Within r2SCAN+rVV10, a-La22.9Zr15.3O55.6N6.2 (remark: a learned potential made the glass) is found to have a vibrational entropy at 300 K of 2.84 k_B per atom and a vibrational zero-point energy of 56.1 meV per atom.
Measurements on CuTlSe2 (I-42d) find a standard entropy of 180 J/(mol K) (at 298 K, by electromotive force measurements). Within DFT-PBEsol, chalcopyrite CuTlSe2 is found to have a linear CTE α_avg (300 K) of 7.247 ppm/°C, an overall Grueneisen parameter (T = 300 K) of 0.770, a constant-pressure heat capacity (Cp) at 300 K of 96.72 J/(mol K) and an entropy at 298.15 K of 171.48 J/(mol K).
Within DFT-r2SCAN, ThCu2Si2 (I4/mmm, #139) is found to have an energy above the hull (EAH) of 0.0 meV per atom, a cohesive energy of the solid of 5.21 eV atom⁻¹, a DOS at the Fermi level of 0.27 per eV per atom, a bare linear specific-heat coefficient γb of 3.15 mJ/(mol K²), a crystallographic density Dx of 8.35 g/cm^3 and an E_form (SOC) of -0.596 eV atom⁻¹.
Ti6AuIn (Pm-3, #200) was studied in DFT-r2SCAN, where its energy above the hull (EAH) equals 14 meV per atom, its cohesive energy of the solid equals 4.52 eV atom⁻¹, its DOS at the Fermi level equals 0.93 per eV per atom, its bare linear specific-heat coefficient γb equals 17.60 mJ/(mol K²), its crystallographic density Dx equals 7.24 g/cm^3 and its E_form (SOC) equals -0.296 eV atom⁻¹.
Within DFT-r2SCAN, amorphous Fe80B15Zr5 (remark: a learned potential made the glass) is found to have a vibrational entropy at 300 K of 3.15 k_B per atom and a vibrational zero-point energy of 45.6 meV per atom.
Experimentally, unstrained Ti2AlC (MAX phase, P63/mmc) has a Sommerfeld coefficient of 4.6 mJ/(mol K²) (low-temperature heat capacity). Within PBEsol+DMFT, Ti2AlC MAX phase (P63/mmc) (+3% biaxial strain in the (10-10) plane) is found to have a γ of 3.428 mJ/(mol K²).
Within PBEsol+DMFT, V3Al (Cmmm, #65) is found to have a γ of 15.996 mJ/(mol K²).
Co2Fe (C2/c, #15) (uniaxial [010] strain of +2.4%, laterally clamped) was studied in PBEsol+DMFT, where its γ equals 38.64 mJ/(mol K²).
MoNi6Ga (P4/mmm, #123) was studied in DFT-r2SCAN, where its energy above the hull (EAH) equals 21 meV per atom, its cohesive energy of the solid equals 4.70 eV atom⁻¹, its DOS at the Fermi level equals 0.81 per eV per atom, its bare linear specific-heat coefficient γb equals 15.28 mJ/(mol K²) and its crystallographic density Dx equals 9.50 g/cm^3.
Ba2Mg5In3 (P-4m2, #115) was studied in DFT-r2SCAN, where its energy above the hull (EAH) equals 86 meV per atom, its cohesive energy of the solid equals 2.24 eV atom⁻¹, its DOS at the Fermi level equals 0.52 per eV per atom, its bare linear specific-heat coefficient γb equals 12.3 mJ/(mol K²) and its crystallographic density Dx equals 4.02 g/cm^3.
Pd8Ge (I4/mmm, #139) was studied in DFT-r2SCAN, where its energy above the hull (EAH) equals 42 meV per atom, its cohesive energy of the solid equals 4.24 eV atom⁻¹, its DOS at the Fermi level equals 1.16 per eV per atom, its bare linear specific-heat coefficient γb equals 24.66 mJ/(mol K²) and its crystallographic density Dx equals 11.51 g/cm^3.
Ba2Ta2O7 (Cmcm, #63) was studied in r2SCAN, harmonic, at constant volume, where its molar heat capacity at constant volume at 298 K (harmonic, r²SCAN) equals 219 J/(mol K).
Within DFT-r2SCAN, VNi4P2 (P42/mnm, #136) is found to have an energy above the hull (EAH) of 51 meV per atom, a cohesive energy of the solid of 4.85 eV atom⁻¹, a DOS at the Fermi level of 0.51 per eV per atom, a bare linear specific-heat coefficient γb of 8.40 mJ/(mol K²) and a crystallographic density Dx of 7.18 g/cm^3.
Within r2SCAN+rVV10, C2H3O7PU (P21/c, #14) is found to have a vibrational contribution to the entropy at 50 K of 22 J/(mol K), a vibrational contribution to the entropy at 100 K of 67 J/(mol K), a vibrational contribution to the entropy at 200 K of 148 J/(mol K), a vibrational contribution to the entropy at 298 K of 216 J/(mol K), a vibrational contribution to the entropy at 600 K of 374 J/(mol K) and a vibrational contribution to the entropy at 1000 K of 518 J/(mol K).
Within DFT-r2SCAN, Ca2AgN (Cmcm, #63) is found to have an energy above the hull (EAH) of 0.0 meV per atom, a cohesive energy of the solid of 3.66 eV atom⁻¹, a DOS at the Fermi level of 0.12 per eV per atom, a bare linear specific-heat coefficient γb of 1.12 mJ/(mol K²) and a crystallographic density Dx of 4.16 g/cm^3.
Ti5O (C2/c, #15) was studied in PBEsol+DMFT, where its γ equals 11.844 mJ/(mol K²).
Measurements on ScAu2 (I4/mmm) find a formation enthalpy of -250.2 kJ/mol (high-temperature direct synthesis calorimetry). Within DFT-r2SCAN, ScAu2 (I4/mmm) is found to have an energy above the hull (EAH) of 0.0 meV per atom, a cohesive energy of the solid of 4.50 eV atom⁻¹, a DOS at the Fermi level of 0.34 per eV per atom, a bare linear specific-heat coefficient γb of 2.40 mJ/(mol K²), a crystallographic density Dx of 13.27 g/cm^3 and an E_form (SOC) of -0.895 eV atom⁻¹.
Sr3Zn2Sn7 (Cmmm, #65) was studied in DFT-r2SCAN, where its energy above the hull (EAH) equals 76 meV per atom, its cohesive energy of the solid equals 2.99 eV atom⁻¹, its DOS at the Fermi level equals 0.33 per eV per atom, its bare linear specific-heat coefficient γb equals 9.2 mJ/(mol K²), its crystallographic density Dx equals 6.06 g/cm^3 and its E_form (SOC) equals -0.394 eV atom⁻¹.
Within r2SCAN+U+rVV10, NiCo3O8 (R-3m) is found to have a vibrational contribution to the entropy at 50 K of 7 J/(mol K), a vibrational contribution to the entropy at 100 K of 26 J/(mol K), a vibrational contribution to the entropy at 200 K of 85 J/(mol K), a vibrational contribution to the entropy at 298 K of 152 J/(mol K), a vibrational contribution to the entropy at 600 K of 318 J/(mol K) and a vibrational contribution to the entropy at 1000 K of 461 J/(mol K).
Co3B2 (P4/mbm) (at 6 GPa) was studied in PBEsol+DMFT, where its γ equals 20.620 mJ/(mol K²).
Within DFT-r2SCAN, BaAg4Ga2 (Cmmm, #65) is found to have an energy above the hull (EAH) of 25 meV per atom, a cohesive energy of the solid of 2.97 eV atom⁻¹, a DOS at the Fermi level of 0.37 per eV per atom, a bare linear specific-heat coefficient γb of 6.02 mJ/(mol K²) and a crystallographic density Dx of 7.73 g/cm^3.
a-Si14.5Al13.4B9.3O62.9 was studied in r2SCAN+rVV10 (remark: a learned potential made the glass; the cells have voids), where its vibrational entropy at 300 K equals 1.67 k_B per atom and its vibrational zero-point energy equals 106 meV per atom.
TiMnGe2 (Pbam, #55) was studied in DFT-r2SCAN, where its energy above the hull (EAH) equals 36 meV per atom, its cohesive energy of the solid equals 4.32 eV atom⁻¹, its DOS at the Fermi level equals 0.44 per eV per atom, its bare linear specific-heat coefficient γb equals 4.16 mJ/(mol K²) and its crystallographic density Dx equals 6.95 g/cm^3.
Within r2SCAN+rVV10, CsRbZnBr4 (P21/m, #11) is found to have a CV at 50 K of 109.9 J/(mol K), a CV at 100 K of 147.7 J/(mol K), a CV at 200 K of 165.9 J/(mol K), a CV at 298 K of 170.8 J/(mol K), a CV at 600 K of 173.6 J/(mol K) and a CV at 1000 K of 174.3 J/(mol K).